Computed values

Crystal, Space group, System, measured, Theory, Average volume per atom [Å³ per atom]
InAg₂BS₄, "I-4, No. 82", -, -, DFT-r2SCAN, 20.2
SnBiKBr₆, "P4₂nm, No. 102", -, -, r²SCAN+rVV10, 37.3
SrK₂SiO₄, "I-42m, No. 121", -, -, SevenNet-l3i5 (machine-learned potential), 17.4
ZrW₂O₈ (zirconium tungstate), "P-3m1, No. 164", -, ZrW2O8 (P213): volume = 17.44 Å³/atom (diffraction), HSE06+D3, 16.8
Hg₃SbAsS₃, "P2₁/c, No. 14", -, volume = 24.74 Å³/atom (diffraction), r²SCAN+rVV10, 25.1
AlB6As7, R3, -, -, DFT-r2SCAN, 14.9
Cu2ZnGeSe2S2, Pmn21, -, -, r²SCANh, 20.1
TaB, Cmcm, +0.8% biaxial strain in the (001) plane, unstrained TaB (Cmcm): volume = 11.21 Å³/atom (diffraction), DFT-PBEsol, 11.2
SnFrSb, "P6₃mc, No. 186", -, -, r²SCAN+rVV10, 41.8
Ti₄CAs₂, "Pbam, No. 55", -, -, DFT-r2SCAN, 15.3
C₁₆H₁₂CoO₆, "P2₁/c, No. 14", -, -, r²SCAN+rVV10, 9.4
Sc₂N, "I4₁/amd, No. 141", -, -, DFT-r2SCAN, 16.0
AgLa₂RbTe₄, "Cmcm, No. 63", -, -, r²SCAN+rVV10, 36.1
MnTi3Cl8, P-3m1, -, -, r²SCAN+U+rVV10, 23.0
Rb2NaTiF6, Immm, -, -, r²SCAN+U, 15.4
Co₂Rb₃Br₈, "R-3m, No. 166", -, -, r²SCAN+U+rVV10, 33.5
Fe₃Mn₁₃, "Amm2, No. 38", "biaxial ε∥ = -1.2%, (100) plane", -, MEAM (force field), 12.3
stannite CCoTS, -, -, volume = 19.63 Å³/atom (diffraction), r²SCANh, 19.5
AgNi₃CaB, "P6/mmm, No. 191", -, -, DFT-r2SCAN, 13.6
YPtAg, P21/m, -, -, DFT-PBEsol, 19.8
CoRuHf₄, "I422, No. 97", -, -, optB88-vdW, 18.8
L12 Tl₃Yb, -, -, -, DFT-r2SCAN, 27.1
NiCuCo₄Ru₆, "P3m1, No. 156", "m/n superlattice, m = 1, n = 1", -, DFT-PBEsol, 12.2
Zr4CoNiSb2, Pm, -, -, DFT-r2SCAN, 19.9